{"formula": "ceria (cerium(IV) oxide)", "case": "-1.6% isotropic strain within the (001) plane", "xc": "DFT-PBEsol", "volume [Å³/atom]": 12.9, "experiment": "unstrained CeO2 (Fm-3m): volume = 13.20 Å³/atom (diffraction)"}
{"formula": "Cd6HgSeTe6", "sg": "R3m", "case": "Br substituting for Te (site 4 of 6), 1 in 18", "xc": "DFT-r2SCAN", "lattice constant a [Å]": 4.610, "lattice constant c [Å]": 78.91, "mean distance from the doped site to its 4 nearest neighbours [Å]": 3.016, "change in volume per atom [%]": 0.744}
{"formula": "Sn (100) on a CaF2 (111) (fluorite type) substrate", "xc": "r²SCAN+rVV10", "remark": "this method failed a lab check: a work of adhesion's change between two substrates", "work of separation [J/m²]": 0.28, "work of adhesion (at most twice the metal's surface energy) [J/m²]": 0.28, "contact angle [degrees]": 122}
{"formula": "FrCs3Br4", "sg": "#65", "xc": "DFT-r2SCAN", "lowest optical phonon at the zone centre (negative if imaginary) [cm⁻¹]": 21.66, "mean electronic relative permittivity": 2.465, "long-wavelength refractive index (mean over directions)": 1.570}
{"formula": "MoCr5", "sg": "#65", "xc": "DFT-r2SCAN", "density of states within about 0.2 eV of the Fermi level [states/eV per atom]": 0.605}
{"formula": "HfZrS4", "sg": "#10", "case": "-2% [010] uniaxial strain", "xc": "rVV10", "remark": "without LO-TO splitting", "highest zone-center phonon frequency [cm-1]": 332}
{"formula": "Sr2InGa2", "sg": "C2/m", "xc": "DFT-r2SCAN", "colour CIELAB (L*)": 79, "colour CIELAB (a*)": 0.00, "colour CIELAB (b*)": -2, "colour CIELAB (C*)": 2}
{"formula": "C24H12B2N4O4", "sg": "P-1", "xc": "r²SCAN+rVV10", "distance to the next valence band [eV]": 0.18}
{"formula": "BiWSbO6", "sg": "#5", "case": "positive charge carriers (holes)", "xc": "HSE06 with spin–orbit coupling", "Seebeck coefficient at 900 K (doping 1e+18 per cm³) [μV/K]": 756, "Seebeck coefficient at 900 K (doping 1e+19 per cm³) [μV/K]": 558, "Seebeck coefficient at 900 K (doping 1e+20 per cm³) [μV/K]": 360, "Seebeck coefficient at 900 K (doping 1e+21 per cm³) [μV/K]": 165}
{"formula": "diindium pentatelluride", "sg": "#12", "case": "2D slab, thickness of 3 layers", "xc": "r²SCAN+D3(BJ)-ATM", "cleavage energy [J/m2]": 0.28}
{"formula": "InGaP2", "sg": "#156", "case": "m/n superlattice, m = 1, n = 1", "xc": "DFT (LDA)", "shear modulus (Hill average) [GPa]": 40.97, "Young's modulus (Hill average) [GPa]": 104.9, "Poisson's ratio (Hill average)": 0.281, "Vickers hardness (empirical estimate) [GPa]": 6.186, "longitudinal speed of sound in a polycrystal [km/s]": 5.408, "transverse speed of sound in a polycrystal [km/s]": 2.986}
{"formula": "dolomite-type barium titanium borate", "sg": "#148", "xc": "DFT-r2SCAN", "electrons per atom (filled shells, O 2p)": 5.0, "band centre from the valence band top (filled shells, O 2p) [eV]": -2.96}